Calculations on PbAlO(BO3) (Pnma) with r²SCAN+D3 yield a bulk modulus B0 of 92 GPa.

With RPBE, we obtain for bcc Na a bulk modulus B0 of 7 GPa. As measured, it has a bulk modulus of 6.8 GPa (experimental value quoted from Kittel's table).

With r2SCAN, we obtain for Ba2CoO4 (P2_1/c) a bulk modulus B0 of 64 GPa.

With r2SCAN, we obtain for Zr2Ni2GaBi (I-42d) a bulk modulus B0 of 127 GPa.

Calculations on Ti4As3 (I-43d) with r2SCAN yield a bulk modulus B0 of 141 GPa.

With r2SCAN, we obtain for DyThNi4 (F-43m) a bulk modulus B0 of 132 GPa.

With r2SCAN, we obtain for rocksalt YSb (Fm-3m) a bulk modulus B0 of 64 GPa. Experimentally, it has a bulk modulus of 58 GPa (synchrotron powder X-ray diffraction under pressure).

Calculations on La2Au4ZnGa3 (P-4m2) with r2SCAN yield a bulk modulus B0 of 101 GPa.

Calculations on Pd5AuP (P4/mmm) with r2SCAN yield a bulk modulus B0 of 173 GPa.

With r2SCAN, we obtain for Fe5Si3 (I4/mcm) a bulk modulus B0 of 188 GPa. Experimentally, Fe5Si3 (P63/mcm) has a bulk modulus of 172 GPa (Synchrotron XRD to 96 GPa).

Calculations on V2MoS6 (C2/m) with r²SCAN+rVV10 yield a bulk modulus B0 of 46 GPa.

With r2SCAN, we obtain for Zr5N6 (C2/m) a bulk modulus B0 of 219 GPa.